Simulation summary

crystal	symmetry	case	functional	remark	result	expt.
MoRe2Se4Te2	P3m1, No. 156	-	rVV10	-	DOS within ~0.2 eV of EF 0.632 states/eV per atom	-
CuNiSb2	P-3m1, No. 164	biaxial ε∥ = +1%, (11-20) plane	HSE06	-	DOS within ~0.2 eV of EF 0.277 states/eV per atom; ⟨vF⟩ 9.412 10⁵ m/s; strain energy 1.685 meV atom⁻¹; average in-plane stress (tensile positive) 1.417 GPa	-
Ru2HfZr	P4/mmm, No. 123	-	optB86b-vdW	-	DOS within ~0.2 eV of EF 0.273 states/eV per atom; ⟨vF⟩ 5.204 10⁵ m/s	-
GdCr2Ge2	I4/mmm	-	rMS-RPBEl	-	DOS within ~0.2 eV of EF 0.423 states/eV per atom; spin polarization near the Fermi level -15.71 %; maximum spin magnetic moment on a single atom 6.889 μ_B	-
Ti2Zr2CN3	R3m, No. 160	-	LDA	-	DOS within ~0.2 eV of EF 0.352 states/eV per atom	-
MnNiO2F2	Cmmm, No. 65	-	r2SCAN	not the ground state	DOS within ~0.2 eV of EF 0.548 states/eV per atom; spin polarization near the Fermi level 98.92 %; maximum spin magnetic moment on a single atom 3.320 μ_B	-
Ta3N	P-6m2, No. 187	-	rMS-RPBEl	-	DOS within ~0.2 eV of EF 0.725 states/eV per atom; ⟨vF⟩ 3.918 10⁵ m/s	-
In2Te	R-3m	at 4 GPa	HISS+SOC	-	DOS within ~0.2 eV of EF 0.308 states/eV per atom	-
PbZnTi2	P4/mmm, No. 123	in the unit cell of Ti2ZnGa	r2SCAN+rVV10	-	DOS within ~0.2 eV of EF 0.562 states/eV per atom; ⟨vF⟩ 4.526 10⁵ m/s	-
Ir4LaSr	F-43m, No. 216	-	PBEsol+U	-	DOS within ~0.2 eV of EF 1.000 states/eV per atom	-
Ni4AgSn2Sb	I4/mmm	-	r2SCAN	-	DOS within ~0.2 eV of EF 0.638 states/eV per atom	-
MoCoNi2Si5	Imm2	(010) surface, 5.7 Å film	HSE06	-	DOS within ~0.2 eV of EF 0.217 states/eV per atom	-
CsCl-type AlFe	-	-	LDA	-	DOS within ~0.2 eV of EF 1.116 states/eV per atom; ⟨vF⟩ 3.221 10⁵ m/s; spin polarization near the Fermi level -60.92 %; maximum spin magnetic moment on a single atom 0.666 μ_B	ordered moment 0 μB (for Fe)
Ti3ZrSb2P2	P3m1, No. 156	-	LDA	-	DOS within ~0.2 eV of EF 0.341 states/eV per atom	-
Mo4WRu	P4/mmm	on the lattice of Ta4WRu	PBEsol	-	DOS within ~0.2 eV of EF 1.034 states/eV per atom; Drude ħω_p (rms average over x, y and z) 4.462 eV; in-plane Drude plasma frequency 4.748 eV; Drude plasma energy ħω_p along the c axis 3.827 eV; product of resistivity and electron mean free path, averaged over directions 10.36 10⁻¹⁶ Ω m²; bulk resistivity × MFP, basal plane 8.718 10⁻¹⁶ Ω m²	-
CoWP2	P63/mmc	-	r2SCAN	-	DOS within ~0.2 eV of EF 0.463 states/eV per atom	-
Y4PtGa3	Imm2	at 1.5 GPa	HSE06	-	DOS within ~0.2 eV of EF 0.447 states/eV per atom	-
NiRh4Al5	P4/m	-	r2SCAN	-	DOS within ~0.2 eV of EF 0.386 states/eV per atom	-
Zr3HfN4	C2/m, No. 12	+0.75% [100] uniaxial strain	PBEsol	-	DOS within ~0.2 eV of EF 0.312 states/eV per atom; strain energy 0.663 meV atom⁻¹; longitudinal stress in uniaxial tension (+) or compression (−) 2.567 GPa	-
GaIn6Sr2	P-3m1, No. 164	in the unit cell of Sr2In6Sn	LDA	doubtful	DOS within ~0.2 eV of EF 0.405 states/eV per atom	-
ZnCu6Mo	P4/mmm, No. 123	-	LDA	-	DOS within ~0.2 eV of EF 0.729 states/eV per atom	-
CdSnCu2O4	Pmm2	-	r2SCAN	-	DOS within ~0.2 eV of EF 0.165 states/eV per atom; spin polarization near the Fermi level -8.03 %; maximum spin magnetic moment on a single atom 0.585 μ_B	-
Cu2HgSnSTe3	Cm	+1% uniaxial strain along [010]	r2SCAN	-	DOS within ~0.2 eV of EF 0.048 states/eV per atom; strain energy 0.461 meV atom⁻¹; longitudinal stress in uniaxial tension (+) or compression (−) 0.597 GPa	-
Cu3Ag	C2/m, No. 12	biaxial ε∥ = -1.2%, (001) plane	v2-sregTM	-	DOS within ~0.2 eV of EF 0.283 states/eV per atom; ⟨vF⟩ 10.42 10⁵ m/s	-
PdCoP	P4/nmm, No. 129	-	optB88-vdW	-	DOS within ~0.2 eV of EF 0.258 states/eV per atom	-
CuMo3	P2/m, No. 10	-	r2SCAN	-	DOS within ~0.2 eV of EF 0.718 states/eV per atom; ⟨vF⟩ 4.190 10⁵ m/s	-
Ti2PSb	P63/mmc, No. 194	+1% [11-20] uniaxial strain	PBEsol	-	DOS within ~0.2 eV of EF 0.346 states/eV per atom; strain energy 0.592 meV atom⁻¹; longitudinal stress in uniaxial tension (+) or compression (−) 1.456 GPa	-
BiPd6Te2	I4mm, No. 107	-	PBEsol	-	DOS within ~0.2 eV of EF 0.635 states/eV per atom	-
Cu2Sr2SiGe3	Amm2, No. 38	-	PBEsol	-	DOS within ~0.2 eV of EF 0.344 states/eV per atom; VRH shear modulus G 42.96 GPa; Hill-averaged Young's modulus 107.5 GPa; ν (Hill average) 0.251; longitudinal acoustic velocity (polycrystalline average) 4.740 km s⁻¹; polycrystalline shear wave velocity 2.733 km s⁻¹	-
Zr3Ti2VNi2	C2	-	r2SCAN	-	DOS within ~0.2 eV of EF 1.142 states/eV per atom	-
MoNi	Pm-3m, No. 221	-	LDA	-	DOS within ~0.2 eV of EF 1.509 states/eV per atom; ⟨vF⟩ 3.456 10⁵ m/s	-
Ga2Al2N3P	Cm	+2% uniaxial strain along [001]	optB88-vdW	-	DOS within ~0.2 eV of EF 0.040 states/eV per atom	-